Simulation summary

r2SCAN+rVV10 gives Tl4ZrO4 [P42/m] a ρ of 8.95 g cm⁻³, a formation energy ΔE$_{cp}$ relative to the most competing phases of 36 meV atom⁻¹ and an energy of cohesion of 4.66 eV/atom.
DFT (r2SCAN) predicts that ReGe$_{2}$ [I4/mmm, #139] has a mean atomic volume of 14.8 Å³/atom.
DFT (PBEsol) predicts that WMoIrCu [Pmm2] (remark: without LO-TO splitting) has a highest phonon wavenumber at q = 0 (without LO–TO splitting) of 244 cm⁻¹.
hybrid DFT (HSE06) gives BaZn$_{2}$F$_{6}$ [P$\bar{3}$1m, #162] a computed minimum direct band gap of 7.31 eV.
DFT (r2SCAN) gives NaY(CO3)2 [Pmc21] a ρ of 3.56 g cm⁻³ and an energy of cohesion of 6.02 eV/atom.
DFT (PBEsol) predicts that Ta$_{2}$ReRu [Fm$\bar{3}$m, #225] has an electrical resistivity at 300 K of 29.3 μΩ-cm.
DFT (r2SCAN) predicts that B2 cobalt aluminide [Pm$\bar{3}$m, #221] has a ρ of 6.27 g cm⁻³, a formation energy ΔE$_{cp}$ relative to the most competing phases of -99 meV atom⁻¹, an energy of cohesion of 4.70 eV/atom and a density of states at the Fermi level of 0.18 per eV per atom. In the lab, it shows a density of 6.04 g/cm³ (given as specific gravity).
r2SCAN+rVV10 predicts that Cd$_{3}$Si$_{6}$P$_{8}$ [P4$_{3}$32, #212] has a ρ of 3.45 g cm⁻³ and an energy of cohesion of 3.81 eV/atom.
DFT-LDA gives BN (boron nitride) [P$\bar{6}$m2, #187] (biaxial ε$_{∥}$ = -3%, (0001) plane) a strain energy E$_{s}$ of 61.66 meV atom⁻¹ and an average in-plane normal stress (+ tensile, − compressive) of -40.40 GPa.
PW91 gives TaZr$_{2}$TiN$_{4}$ [P4/mmm, #123] (in the HfZr$_{2}$TiN$_{4}$ lattice) a computed energy gap of 0.00 eV.
DFT-LDA predicts that a (10$\bar{1}$0)-oriented slab of CrTe (chromium monotelluride) (~10 Å thick) has a density of states within about 0.2 eV of the Fermi energy of 0.634 states/eV per atom, a spin polarisation near the Fermi level of 35.25 % and a maximum atom-resolved spin moment of 3.583 μB.
perturbation theory for the dielectric response (r2SCAN) predicts that Na$_{2}$TlInBr$_{4}$ [Amm2, #38] has an optical dielectric constant entering the Fröhlich polaron model of 4.53.
DFT (r2SCAN) predicts that a hydrogen interstitial defect in Ba$_{3}$MgAl$_{8}$ [P4/mmm, #123] has a single-atom hydrogen binding energy in the host of 0.74 eV and a partial atomic volume of a single added H atom of -8.7 Å3.
BEEF-vdW predicts that MgMoO4 [P-421m] has a magnetic moment of 0.00 Bohr magnetons per atom.
DFT (PBE) predicts that delta-titanium hydride [Fm$\bar{3}$m, #225] (6 GPa) (remark: without LO-TO splitting) has a highest phonon wavenumber at q = 0 (without LO–TO splitting) of 1338 cm⁻¹.
r2SCAN+rVV10 predicts that 6H-PbI2 [P3m1] has a ρ of 6.02 g cm⁻³, a formation energy ΔE$_{cp}$ relative to the most competing phases of -732 meV atom⁻¹ and an energy of cohesion of 2.74 eV/atom. In the lab, PbI2 (P-3m1) shows a cohesive energy of 2.02 eV per atom (heats of formation). In the lab, PbI2 (hexagonal (brucite type), P-3m1) shows a density of 6.16 g/cm³.
DFT (PBE) predicts that CoNi$_{2}$P [I$\bar{4}$, #82] has a maximum on-site magnetic moment of 0.39 μB, a magnetization of 0.00 T, an absolute spin polarisation at the Fermi level of 0.0 % and a ferromagnetic stabilization energy relative to the lowest competing magnetic order of -2 meV per magnetic atom.
DFT (r2SCAN) gives HgPb$_{5}$ [P$\bar{6}$2m, #189] a ρ of 11.37 g cm⁻³, a formation energy ΔE$_{cp}$ relative to the most competing phases of 26 meV atom⁻¹, an energy of cohesion of 2.40 eV/atom and a density of states at the Fermi level of 0.57 per eV per atom.
DFT (r2SCAN) predicts that β-tin [I4$_{1}$/amd, #141] (-2.4% (001) biaxial strain, out-of-plane dimension fixed) has a density of states within about 0.2 eV of the Fermi energy of 0.403 states/eV per atom, a Fermi velocity averaged over the Fermi surface of 13.85 10⁵ m/s, a Drude plasma energy ħω_p averaged over directions of 9.272 eV, a Drude plasma frequency for light polarized in the basal plane of 9.466 eV, a ħω_p,c of 8.871 eV and a ⟨ρλ⟩ (orientational average) of 8.588 10⁻¹⁶ Ω m².
PET-OMat-S+D3(BJ) (machine-learned potential) predicts that a 2D sheet of BiSbTe$_{3}$ [P2/m, #10] (2-layer stack) has an energy of cleavage of 0.40 J/m^2.
DFT (r2SCAN) gives LiCdBS$_{3}$ [P$\bar{6}$, #174] a ΔE$_{f}$ of -0.84 eV/atom.
PBEsol+D3(BJ) gives AgInCuSn(100) [Pmn2$_{1}$, #31] (4.1 Å thick layer) (remark: doubtful: it includes the strain energy of another functional's geometry) a γ$_{surf}$ of 1.22 J/m^2.
DFT (r2SCAN) predicts that NaMn$_{2}$Br$_{6}$ [C2, #5] has a ρ of 4.31 g cm⁻³, an energy of cohesion of 2.87 eV/atom and a density of states at the Fermi level of 0.24 per eV per atom.
r2SCAN+rVV10 gives SbTeI (antimony telluroiodide) [Pnma, #62] a mean atomic volume of 35.6 Å³/atom. When SbTeI (C2/m) is measured, the volume is 34.63 Å³/atom (diffraction).